CoNi3B2 (Fmm2)
functional: PET-OMat-S (machine-learned potential)
incompressibility: 256 GPa

cubic BeTe (F-43m), at 4 GPa
functional: GW (G0W0 from LDA)
calculated energy band gap: 2.61 eV
measured: BeTe (F-43m) at ambient pressure: band gap = 2.8 eV

Ga3AsSb2 (I-4m2), (100) surface, 8.5 Å film
functional: PBE
surface ionization potential (IP): 4.55 eV

WTiC (I-4m2), on the lattice of WMoC
functional: PBEsol
ab-plane electron-phonon resistivity at 300 K: 43.29 uOhm cm
phonon contribution to the c-axis resistivity at 300 K: 105.3 uOhm cm
λe-ph: 0.455
electron MFP at 300 K: 3.898 nm

cubic Ta3NbRu4Sb4 (P-43m)
functional: PBEsol
remark: doubtful
mean electronic dielectric constant ε∞: 20.20
directionally averaged long-wavelength refractive index: 4.494

blue gold (AuIn2)
functional: r2SCAN
density of states within about 0.2 eV of the Fermi energy: 0.333 states/eV per atom
Fermi velocity averaged over the Fermi surface: 11.98 10⁵ m/s
polarization-averaged intraband plasma energy: 7.548 eV
orientation-averaged ρλ product: 11.15 10⁻¹⁶ Ω m²

Ir3Be2Si (P-3m1)
functional: r2SCAN
logarithmic average phonon frequency ω_log: 23.2 meV
λ⟨ω²⟩ (r2SCAN): 167 meV²

orthorhombic FeSbO4 (F222)
functional: r²SCAN+rVV10
largest local spin magnetic moment μ_spin: 3.840 μ_B

macedonite (PbTiO3)
functional: G0W0 with spin-orbit coupling
calculated energy band gap: 3.31 eV

trigonal Ba2AsH (P-3m1)
functional: r2SCAN
mass density: 4.38 g/cm3
energy above the convex hull of competing phases: 145 meV per atom
cohesion energy: 3.27 eV atom⁻¹

trigonal Rb2HfF6 (P-3m1)
functional: r²SCAN+rVV10
mass density: 5.17 g/cm3
energy above the convex hull of competing phases: 6 meV per atom
cohesion energy: 5.26 eV atom⁻¹

KRaTeF (P4/nmm)
functional: HSE06
calculated minimum direct band gap: 2.84 eV
mass density: 5.21 g/cm3
energy above the convex hull of competing phases: 89 meV per atom

V2OCl2 (Fddd)
functional: r²SCAN+U
mass density: 3.68 g/cm3
energy above the convex hull of competing phases: 199 meV per atom

tetragonal Hf2CN (P4/mmm)
functional: PBEsol
incompressibility: 275 GPa

tetragonal LuBiO2Cl2 (P4mm)
functional: r²SCAN+rVV10
mass density: 7.92 g/cm3
energy above the convex hull of competing phases: 28 meV per atom
cohesion energy: 5.03 eV atom⁻¹

NiAs-type MgS (P63/mmc)
functional: r²SCAN+rVV10
mass density: 2.67 g/cm3
energy above the convex hull of competing phases: 32 meV per atom
cohesion energy: 4.11 eV atom⁻¹
measured: MgS (Fm-3m): cohesive energy = 4 eV per atom (from formation heats); MgS (cubic, Fm-3m): density = 2.68 g/cm³ (theoretical density)

monoclinic Cu2WO4 (P2/c)
functional: HSE06
calculated minimum direct band gap: 2.54 eV
measured: Cu2WO4 (P1): band gap = 1.97 eV (powder, diffuse reflectance)

Li2AgSb (F-43m)
functional: r2SCAN
ε_elec from r2SCAN: 15.43

monoclinic Sb3GaSe4Te2 (Cm), two-dimensional structure, layer count 2
functional: LDA
cleavage energy: 0.28 J m⁻²

triclinic Mg4FeO5 (P-1)
functional: r²SCAN+U
average volume per atom: 9.5 A^3/atom

trigonal Al2GeS4 (P-3m1)
functional: r²SCAN+rVV10
average electron effective mass: 0.48 m0

trigonal WSSe (P-3m1), two-dimensional structure, layer count 5
functional: PET-MAD-S 1.6+D3(BJ) (machine-learned potential)
cleavage energy: 0.48 J m⁻²

(110)-oriented cubic ThRu surface (Pm-3m)
functional: PBE
vacuum work function: 3.20 eV

orthorhombic AgZn (Pnma)
functional: r2SCAN
mass density: 9.23 g/cm3
energy above the convex hull of competing phases: 17 meV per atom
cohesion energy: 2.20 eV atom⁻¹
D(EF): 0.28 per eV per atom